Calculated properties

* orthorhombic Bi2Pb3Te6 in Fddd, No. 70: r2SCAN+rVV10 volume 35.0 Å³ per atom
* monoclinic IrAcNa2O6 in P21/c, No. 14: r2SCAN volume 13.8 Å³ per atom
* orthorhombic Zn10Mg2Y in Fmmm, No. 69: r2SCAN volume 16.3 Å³ per atom
* tetragonal AgPdCa6 in I4/mmm, No. 139: r2SCAN volume 32.5 Å³ per atom
* NaCl-type cadmium selenide, under biaxial strain of +1% in the (001) plane: PBEsol volume 22.6 Å³ per atom [experimental value: unstrained CdSe (P63mc): volume 28.05 Å³/atom (diffraction)]
* hexagonal PbInHf6 in P-6m2, No. 187: SCAN volume 21.3 Å³ per atom
* monoclinic CdLi2SiSe2STe in Cm, No. 8, under biaxial strain of +2.4% in the (001) plane: SevenNet-l3i5 (machine-learned potential) volume 25.6 Å³ per atom
* La2Zr2O7 in C2/m, +1.5% biaxial strain in the (001) plane: r2SCAN volume 18.4 Å³ per atom [experimental value: unstrained La2Zr2O7 (Fd-3m): volume 14.35 Å³/atom (diffraction)]